DFT results

## triclinic Rb4PoO5 (space group P-1, No. 2)
r²SCAN results
volume: 20.0 Å³ per atom

## K2Hg2Br5 (space group C2/m)
r2SCAN+rVV10 results
volume: 33.5 Å³ per atom

## cubic Au3NaO4 (space group Pm-3n, No. 223)
r²SCAN results
volume: 13.0 Å³ per atom

## TaCrB2 (space group Amm2)
r²SCAN results
volume: 9.8 Å³ per atom

## Ba2BiTaO6 (space group C2/m)
MACE-MPA-0+D3(BJ) (machine-learned potential) results
volume: 16.0 Å³ per atom

## AgCu2Al (space group Pm), -1.2% uniaxial strain along [010]
PET-OMAD-S (machine-learned potential) results
volume: 13.6 Å³ per atom

## cubic barium difluoride (space group Fm-3m, No. 225), initially fluorite-type
PET-MAD-S 1.6 (machine-learned potential) results
volume: 19.8 Å³ per atom
expt.: volume = 19.86 Å³/atom (diffraction)

## tetragonal ordered Mg0.2Cd0.8Te (space group I-4m2, No. 119)
HSEsol results
volume: 33.8 Å³ per atom

## tetragonal Mg3AuRh4 (space group I4_1/amd, No. 141), external pressure of 7.5 GPa
r²SCAN results
volume: 14.3 Å³ per atom

## PtIn2 (space group Fm-3m)
SCAN results
volume: 21.2 Å³ per atom
expt.: volume = 21.37 Å³/atom (diffraction)

## Ni5IrZn2 (space group P-1)
r²SCAN results
volume: 11.6 Å³ per atom

## orthorhombic AgRh2V (space group Ama2, No. 40)
r²SCAN results
volume: 14.3 Å³ per atom

## monoclinic Al4Au2Sr3 (space group C2/m, No. 12)
r²SCAN results
volume: 26.1 Å³ per atom

## rhombohedral YGdN2 (space group R-3m, No. 166)
r²SCAN results
volume: 15.0 Å³ per atom

## tetragonal AgTi3 (space group P4/nmm, No. 129)
r²SCAN results
volume: 17.2 Å³ per atom
expt.: AgTi3 (P4/mmm): volume = 17.31 Å³/atom (diffraction)

## Au2Cd3In (space group P3m1)
r²SCAN results
volume: 22.0 Å³ per atom